Calculated properties

We ran r2SCAN meta-GGA on BaWO4 in P21/m (remark: has imaginary modes) and found that its ion-clamped dielectric constant is 4.19, its index of refraction (n) is 2.05, its refractive index anisotropy (Δn) is 0.204, its R (below Eg) is 0.118, its clamped-ion polarisability is 11.0 Å³ per formula unit and its ωLO,max is 904 cm^-1. In experiments on BaWO4 (tetragonal, I41/a), the refractive index is 1.84 (at 1064 nm).
When a (010)-oriented surface of NaCdVO4 in Cmcm (terminated by 2 O over Na) is calculated with r2SCAN meta-GGA, the surface energy σ is 0.65 J m-2.
When Bi2O(SeO4)2 in C2/m is calculated with HSE06 hybrid DFT, the computed bandgap is 4.48 eV.
When Y2ZnSnGe in Pmmn is calculated with r2SCAN meta-GGA, the density of states at the Fermi level is 0.24 per eV per atom.
We ran r2SCAN meta-GGA on Ba3Er4O9 in R32 and found that its centre of the most intense infrared absorption band is 249 cm^-1, its band strength A of the most intense IR absorption is 3283 km/mol, its sum of IR intensities is 12370 km/mol and its ωLO,max is 686 cm^-1.
We ran r2SCAN meta-GGA on Ag2CuZnF6 in P21/c and found that its energy above hull (E_hull) is 8 meV/atom, its atomisation energy per atom is 3.43 eV per atom and its mass density is 6.12 g/cc.
We ran DFT (PBEsol) on ZnCd4Se5 in I-4 (remark: without LO-TO splitting) and found that its highest Γ-point phonon frequency is 207 cm^-1.
We ran r2SCAN meta-GGA on Y3AuZn8 in R3m and found that its imaginary part of the dielectric constant due to interband transitions at 3 eV is 12 and its imaginary part of the dielectric constant due to interband transitions at 5 eV is 7.6.
When Ti4TaV3C4 in R3m is calculated with PET-OMAD-S (machine-learned potential), the cell volume per atom is 12.2 Å3/atom.
When double perovskite Sr2HoSbO6 is calculated with r2SCAN meta-GGA, the ε(0) is 16.7. In the lab, Sr2HoSbO6 (tetragonal) shows a static permittivity of 11.1 (at 1 MHz).
When Sr24Ta8O43 in P1 is calculated with r²SCAN shifted to the HSE06 gap, the index of refraction at 12° to the a-axis for a wavelength of 589 nm is 2.03, the refractive index at 589 nm in a direction 45° from the b axis is 2.05 and the principal refractive index at 589 nm (axis inclined 15° to c) is 2.09.
When Ba3As2P in P-62m is calculated with r²SCAN + SOC (remark: The undoped crystal's own electrons and holes change the coefficient by 10 μV/K or more up to 10¹⁸ per cm³ at 600 K and up to 10²⁰ at 900 K, and the second set's often at heavier doping and lower temperature too. Those values, of which some even have their sign reversed, hang on the gap, and on giving electrons and holes the same relaxation time. r2SCAN usually makes a gap too narrow. HSE06 gives these bands a gap of 0.91 eV), the Seebeck coefficient α at 300 K without doping is -629 μV/K, the Seebeck coefficient α at 600 K without doping is -477 μV/K and the Seebeck coefficient α at 900 K without doping is -363 μV/K.
When Ta3Pt5 in P4/mmm is calculated with r2SCAN meta-GGA, the optical dielectric constant (real part, 633 nm) is 17 and the imaginary part of the relative permittivity at 633 nm is 14.
When interstitial O in amorphous La2O3 is calculated with HSE06 hybrid DFT (remark: this method missed its lab check; a learned potential made the glass; only 2 of 4 sites gave a value; often inside a band), the standard deviation over sites of the vertical charge transition level above the VBM, charge 0 to +1 is 0.04 eV.
We ran r²SCAN+rVV10 on an amorphous solid of 9.2% Na2O, 10.9% K2O, 12.3% BaO, 8.1% Al2O3, 2.4% SiO2, 57.2% P2O5 by moles (remark: a learned potential made the glass) and found that its ρ is 2.74 g/cc.
We ran an optimally tuned hybrid (PBE-based, with a spin-orbit correction) on BaCu2SnS4 in P3121 and found that its computed difference between the minimum direct gap and the fundamental gap with the optimally tuned hybrid functional is 0.01 eV.
We ran r2SCAN meta-GGA on L21 Cu2ZrAl and found that its elastic stiffness C11 is 191 GPa, its elastic stiffness C12 is 117 GPa and its elastic stiffness C44 is 72.5 GPa.
We ran rigid-ion Morse (force field) on tetragonal rutile SnO2 (+1% (100) biaxial strain) and found that its cell volume per atom is 12.1 Å3/atom. Measurements on unstrained SnO2 (P42/mnm) find a volume of 11.92 Å³/atom (diffraction).
When Ge5F12 in P21/c is calculated with r2SCAN meta-GGA, the cell volume per atom is 15.1 Å3/atom. In experiments on Ge5F12 (P21/c), the volume is 15.12 Å³/atom (diffraction).
When n-type carriers in CaSn2O4 in Imma is calculated with r²SCAN + SOC, the S (600 K, doping 1e+18 cm⁻³) is -592 μV/K, the S (600 K, doping 1e+19 cm⁻³) is -397 μV/K, the S (600 K, doping 1e+20 cm⁻³) is -226 μV/K and the S (600 K, doping 1e+21 cm⁻³) is -86 μV/K.
We ran revTPSS on Cs2HgSe2 in Pbam and found that its cell volume per atom is 42.2 Å3/atom. When it is measured, the volume is 39.83 Å³/atom (100 K, diffraction).
We ran r²SCAN + SOC on ZrNb3Fe8 in R3m and found that its spin magnetization is 1.16 T.
We ran r²SCAN+rVV10 on C22H24N2O6S in P1 and found that its S-site Vzz is 3.52 ×10²¹ V/m², its electric field gradient asymmetry η at the sulfur nucleus is 0.25, its absolute value of the nuclear quadrupole coupling constant of sulfur is 5.91 MHz and its highest zero-field quadrupole resonance frequency of the S nuclei is 2.99 MHz.
When ScPdCuAu in I-4m2 is calculated with r2SCAN meta-GGA, the electron occupation of the 3d subshell per scandium atom is 1.9, the occupied Sc 3d band centre relative to EF is -2.78 eV, the electron occupation of the 4d subshell per palladium atom is 9.3, the occupied Pd 4d band centre relative to EF is -3.35 eV, the electron occupation of the 3d subshell per copper atom is 9.7 and the occupied Cu 3d band centre relative to EF is -2.97 eV.
We ran r²SCAN+rVV10 with HSE06 band edges on R3m MoS2(0001) on Fm-3m PbTe(100) and found that its VBO (MoS2 relative to PbTe) is -0.813 eV.
We ran r2SCAN meta-GGA on Ba2Mg6Ag3 in P-62m and found that its optical dielectric constant (real part, 633 nm) is -13 and its imaginary part of the relative permittivity at 633 nm is 9.1.
We ran r2SCAN meta-GGA on Sr2AgIn12 in P4/nbm and found that its average partial charge on strontium by Bader partitioning is 1.39 e, its average partial charge on silver by Bader partitioning is -0.57 e and its average partial charge on indium by Bader partitioning is -0.18 e.
We ran HSE06 hybrid DFT on CsPd2F6 in Fd-3m and found that its computed Eg (one spin channel) is 3.58 eV.
When tetragonal BaTiO3(100) on tetragonal HgCdTe2(001) [zincblende (100)] is calculated with r²SCAN+rVV10, the interface separation energy is 0.40 J m-2, the shortest interfacial contact distance is 2.51 Å and the interfacial dipole is -0.17 eV.
When Ge5SnS5Se in P3m1 (at a pressure of 4.5 GPa) is calculated with r2SCAN meta-GGA, the cell volume per atom is 19.9 Å3/atom.
When Ca2IrCdN in P4/mmm is calculated with r2SCAN meta-GGA, the Ca-site Vzz is -3.17 ×10²¹ V/m², the electric field gradient asymmetry η at the calcium nucleus is 0.91, the absolute value of the nuclear quadrupole coupling constant of calcium is 3.13 MHz, the highest zero-field quadrupole resonance frequency of the Ca nuclei is 0.611 MHz, the Cd-site Vzz is -10.4 ×10²¹ V/m² and the electric field gradient asymmetry η at the cadmium nucleus is 0.00.
We ran r2SCAN meta-GGA on LiFeSn2O6 in R3 (remark: not the ground state) and found that its lowest optical phonon frequency at Γ (imaginary shown as negative) is 148.3 cm^-1.